Computed values

Q: What does r²SCAN+D3(BJ) give for BiScKCsTe₄ (No. 10)?
A: The average volume per atom is 36.2 Å^3/atom.

Task: estimate the r²SCAN result for AuIrZr₂ (No. 38).
Answer: average volume per atom 19.4 Å^3/atom

Task: estimate the r²SCAN result for TaZnSr₂O₆ (No. 14).
Answer: average volume per atom 12.6 Å^3/atom

Task: estimate the r²SCAN result for Li7Nb8O24 (P1).
Answer: average volume per atom 10.9 Å^3/atom

Q: What does r²SCAN give for GaNi₂Ti₂ (No. 136)?
A: The average volume per atom is 13.6 Å^3/atom.

Task: estimate the HSE06+D3 result for PtSn₂HfSe₈ (No. 10).
Answer: average volume per atom 25.6 Å^3/atom

Task: estimate the r²SCAN result for Mn₂WReTa₄ (No. 25).
Answer: average volume per atom 15.4 Å^3/atom

Task: estimate the r²SCAN result for Fe₄YGe₆ (No. 121).
Answer: average volume per atom 15.4 Å^3/atom

Q: What does r²SCAN give for MgHgO2 (R-3m)?
A: The average volume per atom is 13.4 Å^3/atom.

Q: What does r²SCAN give for Ba3Zn2Sn7 (Cmmm)?
A: The average volume per atom is 29.8 Å^3/atom.

In experiments on CaGa2O4 (Pna21), the volume is 12.69 Å³/atom (diffraction).
Task: estimate the LDA result for monocalcium gallate (No. 33).
Answer: average volume per atom 12.4 Å^3/atom

Task: estimate the PET-OMAD-S (machine-learned potential) result for LuRhH6 (R-3m).
Answer: average volume per atom 7.6 Å^3/atom

Task: estimate the r²SCAN+rVV10 result for SnCu₂Mg₂Ge (No. 115).
Answer: average volume per atom 18.1 Å^3/atom

Task: estimate the r²SCAN+rVV10 result for AgGdRaS₃ (No. 12).
Answer: average volume per atom 25.6 Å^3/atom

Q: What does r²SCAN give for Pt₂MoTa (No. 47)?
A: The average volume per atom is 15.6 Å^3/atom.

Q: What does r²SCAN give for PbZr11N16 (Pm)?
A: The average volume per atom is 12.6 Å^3/atom.

Q: What does N12 give for ScZrRuCu (Imm2)?
A: The average volume per atom is 16.7 Å^3/atom.

Task: estimate the r²SCAN+D3(BJ) result for YClBr₂ (No. 12).
Answer: average volume per atom 33.8 Å^3/atom

Q: What does r²SCAN give for Ga₄Ni₂La₃ (No. 12)?
A: The average volume per atom is 21.6 Å^3/atom.

Task: estimate the r²SCAN result for Au₃PdSc₂ (No. 99).
Answer: average volume per atom 17.9 Å^3/atom

Task: estimate the r²SCAN result for RuNiPt₆Rh₄ (No. 2) (remark: doubtful).
Answer: average volume per atom 14.3 Å^3/atom

Q: What does rev-vdW-DF2 give for AlNi₅Se₂ (No. 139)?
A: The average volume per atom is 14.5 Å^3/atom.

Task: estimate the GGA-PBEsol result for Nb₃Zr₂C₄O (No. 166).
Answer: average volume per atom 11.5 Å^3/atom

Q: What does r²SCAN+rVV10 give for a random solid solution of Ti₃TeSe₃ (No. 12)?
A: The average volume per atom is 21.0 Å^3/atom.

Task: estimate the r²SCAN result for TiHf₃Sb₂As₂ (No. 156).
Answer: average volume per atom 21.0 Å^3/atom

Task: estimate the HSE06+D3(BJ) result for ZrHfSe₂Te₂ (No. 8) (+3% biaxial strain in the (100) plane).
Answer: average volume per atom 27.2 Å^3/atom

Q: What does PET-OMat-S (machine-learned potential) give for ScNiTiSi2 (C2/m)?
A: The average volume per atom is 15.1 Å^3/atom.

Q: What does r²SCAN give for Ba₂₄Ge₇O₄₀C (No. 119)?
A: The average volume per atom is 17.1 Å^3/atom.

Q: What does r²SCAN give for Na₂ICl (No. 166)?
A: The average volume per atom is 27.7 Å^3/atom.

Q: What does OFR2 give for HfBaP₂ (No. 166)?
A: The average volume per atom is 23.9 Å^3/atom.

Task: estimate the BEEF-vdW result for CuPtTi₄ (No. 123).
Answer: average volume per atom 16.0 Å^3/atom

In the lab, BeSiN2 (Pna21) shows a volume of 8.36 Å³/atom (diffraction).
Q: What does r²SCAN give for beryllium silicon nitride (No. 29)?
A: The average volume per atom is 8.6 Å^3/atom.